Simulation summary

When CuAg5 (Cmmm) (+3% biaxial strain in the (001) plane, other dimensions held) is calculated with DFT (LDA), the calculated band gap is 0.00 eV.
When InBi3S6 (R3m) (biaxially strained by +3% in the (0001) plane) is calculated with DD-RSH-CAM+SOC, the calculated band gap is 0.72 eV.
We ran hybrid DFT (HSE06) on BiYO4 (P2_1/c) and found that its calculated band gap is 2.26 eV.
We ran hybrid DFT (HSE06) on anhydrite III (CaSO4) (P6_422) and found that its calculated band gap is 7.60 eV.
When Al6Ag2CoRu (P3m1) (biaxially strained by -2.4% in the (10-10) plane) is calculated with hybrid DFT (HSE06), the calculated band gap is 0.00 eV.
When SnZn2AuLa (I4mm) is calculated with DFT (r2SCAN), the calculated band gap is 0.00 eV.
We ran hybrid DFT (HSE06) on ScY3O6 (R3) (+1.6% uniaxial deformation along [0001], cell otherwise fixed) and found that its calculated band gap is 6.31 eV.
When Ti2ZrSrO7 (C2) (fixed CaZrTi2O7 cell) is calculated with DFT-PBEsol, the calculated band gap is 3.66 eV.
When SnAt2 (R-3m) (fixed PbAt2 cell) is calculated with hybrid DFT (HSE06), the calculated band gap is 1.65 eV.
When La3Ca (P-6m2) is calculated with HSE12s, the calculated band gap is 0.00 eV.
When Bi3Ca10Sb3 (P-62m) is calculated with hybrid DFT (HSE06), the calculated band gap is 0.00 eV.
We ran hybrid DFT (HSE06) on BiPm3Cs4S8 (R-3m) (remark: 4f levels left out) and found that its calculated band gap is 2.89 eV.
When VRb3O3Se (R3c) is calculated with hybrid DFT (HSE06), the calculated band gap is 4.23 eV.
When SnRh5LaP2 (P4/mmm) is calculated with hybrid DFT (HSE06), the calculated band gap is 0.00 eV.
When CH3NH3TlGe2Cl6 (P1) is calculated with hybrid DFT (HSE06), the calculated band gap is 3.66 eV.
When Ca2SiSe4 (Pnma) is calculated with hybrid DFT (HSE06), the calculated band gap is 3.46 eV.
We ran DFT (r2SCAN) on Sc4MgAg3 (Pmmm) and found that its calculated band gap is 0.00 eV.
We ran hybrid DFT (HSE06) on Au3K7O2 (I4/mmm) and found that its calculated band gap is 1.57 eV.
We ran LAK on an ordered Ga0.2Al0.8P0.8As0.2(010) slab (Cm) (5.8 Å thick layer) and found that its calculated band gap is 0.89 eV.
We ran hybrid DFT (HSE06) on Zr4Ti2B3C (C2) (fixed Hf2Zr4B3C cell) and found that its calculated band gap is 0.00 eV.
When AlGaCaSe2S2 (P2_1) (biaxially strained by -1.6% in the (010) plane) is calculated with Hartree-Fock, the calculated band gap is 8.70 eV.
When BaSi2O5 (Pnma) is calculated with GW (G₀W₀@r2SCAN), the calculated band gap is 8.00 eV.
We ran DFT-PBEsol on HfCo2Ga (Fm-3m) and found that its calculated band gap is 0.00 eV.
When CdCu2SiS2Se2 (Fmm2) (1 GPa) is calculated with DSH, the calculated band gap is 2.41 eV.
When BiMn3B4O12 (C2) is calculated with hybrid DFT (HSE06), the calculated band gap is 2.85 eV.
When FeNbSb half-Heusler is calculated with r2SCANh, the calculated band gap is 1.27 eV. Experimentally, it has a band gap of 0.41 eV (room-temperature FTIR reflectance).
When BaO3 (Aea2) is calculated with hybrid DFT (HSE06), the calculated band gap is 4.49 eV.
When ordered BeZn0.5Hg0.5S2 (P-42m) (biaxially strained by +0.5% in the (001) plane) is calculated with hybrid DFT (HSE06), the calculated band gap is 2.98 eV.
We ran DSH on Cu2BiLaO4 (P-3m1) and found that its calculated band gap is 2.97 eV.
When C30H24N6 (P-1) is calculated with hybrid DFT (HSE06), the calculated band gap is 2.54 eV.
When Ag2SbTe2Se (Cmc2_1) is calculated with r2SCAN+rVV10, the calculated band gap is 0.00 eV.
When CaAl(HPO4)(PO4)·2H2O (P2_1) is calculated with hybrid DFT (HSE06), the calculated band gap is 7.12 eV.